First-principles data

monoclinic MgY2F8 (space group #12) (+3% [010] uniaxial strain) was studied in r2SCAN, where its calculated electronic band gap equals 8.12 eV. Within HSE06, hexagonal lanthanum fluoroselenide (space group #187) is found to have a calculated electronic band gap of 2.16 eV. Measurements on LaSeF (P4/nmm) find a band gap of 2.2 eV.